Calculated properties

| compound | space group | system | theory | remark | result | experiment |
|---|---|---|---|---|---|---|
| Ti7S12 | #2 | - | DFT-r2SCAN | - | atomic volume 18.6 Å³/atom | - |
| TaSbO5 | #15 | conduction-band electrons | HSE06 with spin–orbit coupling | - | 300 K Seebeck coefficient when doped to 1e+18 carriers per cubic centimeter -510 μV/K; 300 K Seebeck coefficient when doped to 1e+19 carriers per cubic centimeter -314 μV/K; 300 K Seebeck coefficient when doped to 1e+20 carriers per cubic centimeter -136 μV/K; 300 K Seebeck coefficient when doped to 1e+21 carriers per cubic centimeter -45 μV/K | - |
| Ga2Ge2O7 | #14 | conduction-band electrons | HSE06 with spin–orbit coupling | - | 900 K Seebeck coefficient when doped to 1e+18 carriers per cubic centimeter -491 μV/K; 900 K Seebeck coefficient when doped to 1e+19 carriers per cubic centimeter -296 μV/K; 900 K Seebeck coefficient when doped to 1e+20 carriers per cubic centimeter -123 μV/K | - |
| La3SbO3 | #12 | holes | r²SCAN with spin–orbit coupling | The undoped crystal's own electrons and holes change the coefficient by 10 μV/K or more up to 10¹⁸ per cm³ at 900 K, and the second set's often at heavier doping and lower temperature too. Those values hang on the gap, and on giving electrons and holes the same relaxation time. r2SCAN usually makes a gap too narrow. HSE06 gives these bands a gap of 1.26 eV | 900 K Seebeck coefficient when doped to 1e+18 carriers per cubic centimeter 552 μV/K; 900 K Seebeck coefficient when doped to 1e+19 carriers per cubic centimeter 481 μV/K; 900 K Seebeck coefficient when doped to 1e+20 carriers per cubic centimeter 286 μV/K; 900 K Seebeck coefficient when doped to 1e+21 carriers per cubic centimeter 88 μV/K | - |
| Nb3C | #59 | - | DFT-r2SCAN | - | ΔH_f -0.36 eV/atom | - |
| MnCo2Al | #225 | - | TPSS | - | ΔH_f -0.40 eV/atom | MnCo2Al (alloy, Pm-3m): formation enthalpy -110.4 kJ/mol (298 K, high-temperature direct synthesis calorimetry) |
| Ca2Mg3Ir | #194 | - | DFT-r2SCAN | - | spectral position of the reflectivity minimum 580 nm; reflectance at the local minimum of the reflection spectrum 58 % | - |
| ZnSO4 | Pnma | (110) surface, ending in O over O | DFT-r2SCAN | - | height of occupied surface states above the valence-band maximum (VBM) 0.21 eV; depth of empty surface states below the conduction band minimum 0.31 eV; mean in-plane tensile surface stress 0.9 N/m | - |
| MnVRh2 | P4/mmm | - | DFT (LDA) | not the ground state | total magnetic moment per atom 0.44 μ_B/atom | - |
| CdAl4As4S | #160 | T = 600 K | DFT-r2SCAN | - | lattice thermal conductivity along the a axis 11 W m⁻¹ K⁻¹; κ_L along b 11 W m⁻¹ K⁻¹; κ_ph ∥ c 3.5 W m⁻¹ K⁻¹ | - |
| alpha-AgCuPO4 | - | T = 300 K | DFT-r2SCAN | - | median heat-carrier speed in the least thermally conductive direction 1.1 km/s; median phonon lifetime (heat-carrying modes, minimum-κ direction) 3.8 ps | - |
| ZrWTi2Si4 | #6 | - | DFT-PBEsol | - | lowest zone-center optical phonon frequency (negative if imaginary) 122.3 cm^-1 | - |
| Ca3ZnGa2 | #65 | - | DFT-r2SCAN | - | imaginary part of the dielectric constant due to interband transitions at 0.5 eV 21; imaginary part of the dielectric constant due to interband transitions at 0.75 eV 11; imaginary part of the dielectric constant due to interband transitions at 1 eV 8.1; imaginary part of the dielectric constant due to interband transitions at 1.25 eV 11; imaginary part of the dielectric constant due to interband transitions at 1.5 eV 15; imaginary part of the dielectric constant due to interband transitions at 2 eV 11 | - |
| La4Sb3N2 | #12 | - | r²SCAN+rVV10 | - | d_NN(La–N) 2.14 Å; smallest antimony–antimony separation d_min 2.78 Å; d_NN(La–Sb) 3.17 Å | - |
| ScInN2 | #160 | - | DFT-HSE06 | - | calculated band-gap energy 2.22 eV | - |
| H3PO3 | #33 | - | r²SCAN+rVV10 shifted to the HSE06 gap | - | direct optical absorption onset E_onset at 1 μm⁻¹ 9.10 eV; calculated absorption onset relative to the band gap 0.07 eV; direct optical absorption onset E_onset at 10 μm⁻¹ 9.19 eV; direct absorption coefficient at 589 nm 0.00 per μm; limiting efficiency of a 0.5-micrometre-thick solar cell based on the direct absorption spectrum 0.0 % | - |